Simulation summary

| Formula | Symmetry | Case | experiment | Functional | Result |
|---|---|---|---|---|---|
| 4H-GaSe | - | P_Se, 2b position, (x, y, z) = (1/3, 2/3, 0.61), growth chemical potentials giving the defect its lowest E_form | - | r2SCAN+rVV10 with HSE06 band edges | defect formation energy of the 0 charge state for EF at the valence band edge 1.46 eV; defect formation energy of the -1 charge state for EF at the valence band edge 1.55 eV |
| Na3Li2AtO6 | C2/m | - | - | r2SCAN shifted to the HSE06 gap | zero-frequency electronic refractive index 1.85; optical permittivity ε_opt 3.41; refractive index n (λ = 589 nm) 1.91; long-wavelength Δn 0.053; refractive-index anisotropy at 589 nm 0.065; V-number 16 |
| LaPt3Ga6 | P21/m | - | - | r²SCAN | calculated band gap 0.00 eV |
| Na3BaCa2BiSb2 | Amm2 | - | - | r2SCAN+rVV10 | electron effective mass along c 0.37 m_e; electron effective mass along a 0.42 m_e; electron effective mass along [010] 0.74 m_e |
| CdHg4Zn3S8 | R3m | - | - | Stillinger-Weber (force field) | bulk modulus B 81 GPa |
| film of SiC2N4(111) on Sc2O2S(0001) | - | - | - | r2SCAN+rVV10 | shortest nearest-neighbor distance across the interface 1.64 Å |
| rhombohedral BaTiO3 | R3m | - | BaTiO3 (P4mm): thermal conductivity = 6 W/(m K) (300 K), thermal conductivity = 5.5 W/(m K) (in the basal plane, 300 K, steady state), thermal conductivity = 2.6 W/(m K) (single crystal, along c, 295 K, frequency-domain thermoreflectance) | r²SCAN | minimum optical phonon frequency ω_min at the Γ point (imaginary modes negative) 171.1 cm⁻¹; Tr(κL)/3 at 300 K 7.114 W/(m K); κL perpendicular to c at 300 K 7.316 W/(m K); c-axis κ_lat at 300 K 6.710 W/(m K); average κL at 300 K (isotopically pure) 7.144 W/(m K) |
| Bi6Ti3MoO18 | P1 | - | - | r²SCAN | minimum titanium–oxygen bond distance d_min 1.76 Å; minimum molybdenum–oxygen bond distance d_min 1.79 Å; minimum bismuth–oxygen bond distance d_min 2.17 Å |